First-principles data

the learned potential PET-MAD, at its own relaxed structure and not DFT's run on WO3 in Cmcm finished: volume after relaxation with a machine learning potential = 12.60 Å3/atom, ML-potential energy of formation for structures optimised with the same potential = -2.229 eV/atom, energy relative to competing phases from a machine-learning potential at its own optimized geometries = 81 meV per atom; vs measured: WO3 (P21/c): volume = 13.24 Å³/atom (diffraction); WO3 (yellow, P21/c): formation enthalpy = -840 kJ/mol (298 K)
the learned potential PET-MAD, at its own relaxed structure and not DFT's run on AlRhZrO₅ in Cmc2₁ finished: volume after relaxation with a machine learning potential = 11.77 Å3/atom, ML-potential energy of formation for structures optimised with the same potential = -2.559 eV/atom, energy relative to competing phases from a machine-learning potential at its own optimized geometries = 166 meV per atom
the learned potential PET-MAD, at its own relaxed structure and not DFT's run on Ag3AlB2O6 in P1 finished: volume after relaxation with a machine learning potential = 14.19 Å3/atom, ML-potential energy of formation for structures optimised with the same potential = -1.755 eV/atom, energy relative to competing phases from a machine-learning potential at its own optimized geometries = 100 meV per atom
the learned potential PET-MAD, at its own relaxed structure and not DFT's run on BaBi in C2/m finished: volume after relaxation with a machine learning potential = 42.31 Å3/atom, ML-potential energy of formation for structures optimised with the same potential = -1.073 eV/atom, energy relative to competing phases from a machine-learning potential at its own optimized geometries = 49 meV per atom